1. N$_{2}$S$_{3}$O (Cc): r2SCAN+rVV10 volume per atom 18.1 A^3/atom
2. Mn$_{3}$FeB$_{2}$ (Fmm2), -1% (001) biaxial strain: PET-OMat-S (machine-learned potential) volume per atom 8.7 A^3/atom
3. Th$_{5}$LaN$_{6}$ (C2/m): DFT-r2SCAN volume per atom 17.5 A^3/atom
4. C$_{17}$H$_{22}$B$_{10}$ (P$\bar{1}$), 0.5 GPa: r2SCAN+D3(BJ)-ATM (remark: doubtful: the cell isn't fully relaxed) volume per atom 8.8 A^3/atom; vs experiment: C17H22B10 (P-1) at ambient pressure: volume = 9.63 Å³/atom (293 K, diffraction)